Computed values

rhombohedral Sr2Zr7O16 [R-3, no. 148]
functional: r2SCAN, harmonic, at constant volume
constant-volume heat capacity at 298 K (r2SCAN, harmonic approximation): 482 J/(mol K)

SrAl2Sb2O7 [R32]
functional: r2SCAN, harmonic, at constant volume
constant-volume heat capacity at 298 K (r2SCAN, harmonic approximation): 220 J/(mol K)

hexagonal Zr2Nb2C3As [P63/mmc, no. 194]
functional: r2SCAN, harmonic, at constant volume
constant-volume heat capacity at 298 K (r2SCAN, harmonic approximation): 160.8 J/(mol K)

rhombohedral ordered Hf0.5Ti0.5O2 [R3, no. 146]
functional: r2SCAN, harmonic, at constant volume
constant-volume heat capacity at 298 K (r2SCAN, harmonic approximation): 55.5 J/(mol K)

delafossite CuRhO2
functional: r2SCAN, harmonic, at constant volume
constant-volume heat capacity at 298 K (r2SCAN, harmonic approximation): 74.4 J/(mol K)

orthorhombic K2PdTe2 [Immm, no. 71]
functional: r2SCAN, harmonic, at constant volume
constant-volume heat capacity at 298 K (r2SCAN, harmonic approximation): 121.5 J/(mol K)

CdI2-type TiCl2 [P-3m1, no. 164]
functional: harmonic phonons (r2SCAN+rVV10, with PBEsol+U's Born charges)
constant-volume heat capacity at 298 K (r2SCAN, harmonic approximation): 68.7 J/(mol K)
lab value: heat capacity 69.84 J/(mol K) (298.15 K, low-temperature calorimetry)

cubic Er2Hf2O7 [Fd-3m, no. 227]
functional: r2SCAN, harmonic, at constant volume
constant-volume heat capacity at 298 K (r2SCAN, harmonic approximation): 218 J/(mol K)

rock-salt SnAs [Fm-3m, no. 225]
functional: r2SCAN, harmonic, at constant volume
constant-volume heat capacity at 298 K (r2SCAN, harmonic approximation): 48.6 J/(mol K)

Cu3Sn [P63/mmc]
functional: r2SCAN, harmonic, at constant volume
constant-volume heat capacity at 298 K (r2SCAN, harmonic approximation): 96.0 J/(mol K)
lab value: Cu3Sn (phase not stated): heat capacity 101 J/(mol K) (298 K)

K3BaNb4O12 [Im-3m]
functional: r2SCAN, harmonic, at constant volume
constant-volume heat capacity at 298 K (r2SCAN, harmonic approximation): 406 J/(mol K)

monoclinic ordered SiTe0.5S1.5 [C2, no. 5]
functional: r2SCAN+rVV10, harmonic, at constant volume
constant-volume heat capacity at 298 K (r2SCAN, harmonic approximation): 63.0 J/(mol K)